DFT results

Hf5Ga2C3 (space group R-3m); MACE-MPA-0 (machine-learned potential); cell volume per atom 15.6 Å3/atom
CuInSe2 (space group P3m1); r2SCAN meta-GGA; cell volume per atom 24.6 Å3/atom [lab value: CuInSe2 (I-42d): volume = 24.29 Å³/atom (diffraction)]
La3YO6 (space group R-3); HSE06 hybrid DFT; cell volume per atom 17.4 Å3/atom
LaAuZn2Sn (space group Imm2); PET-OMat-S (machine-learned potential); cell volume per atom 22.4 Å3/atom
AgAl3As2Te2 (space group Cm); r2SCAN meta-GGA; cell volume per atom 26.5 Å3/atom
NiAu3 (space group I4/mmm); DFT (PBEsol); cell volume per atom 15.4 Å3/atom
Ba2IrAuN (space group P4/mmm); DFT (PBEsol); cell volume per atom 24.1 Å3/atom
KOsTeO6 (space group P312); r2SCAN meta-GGA; cell volume per atom 15.7 Å3/atom
ZnPbSSe (space group P-6m2); r2SCAN+rVV10; cell volume per atom 22.2 Å3/atom
Ni3Zn2P (space group R-3m); r2SCAN meta-GGA; cell volume per atom 11.8 Å3/atom
YTaSi (space group I4/mmm); r2SCAN meta-GGA; cell volume per atom 20.7 Å3/atom
AgTaTeO6 (space group P-31c); r2SCAN meta-GGA; cell volume per atom 13.7 Å3/atom
FeInO3 (space group P6_3mc); r2SCAN+U; cell volume per atom 11.8 Å3/atom [lab value: FeInO3 (P63/mmc): volume = 11.67 Å³/atom (296 K, diffraction)]
Cs2CrUO6(IO3)2 (space group P2_1/c); r2SCAN meta-GGA; cell volume per atom 18.9 Å3/atom [lab value: volume = 18.48 Å³/atom (193 K, diffraction)]
L12 PdCu3 (space group Pm-3m), at 4.5 GPa; MEAM (force field); cell volume per atom 11.7 Å3/atom [lab value: PdCu3 (Pm-3m) at ambient pressure: volume = 12.56 Å³/atom (diffraction)]
Sr2Zn4InGa3 (space group P-4m2); r2SCAN meta-GGA; cell volume per atom 21.0 Å3/atom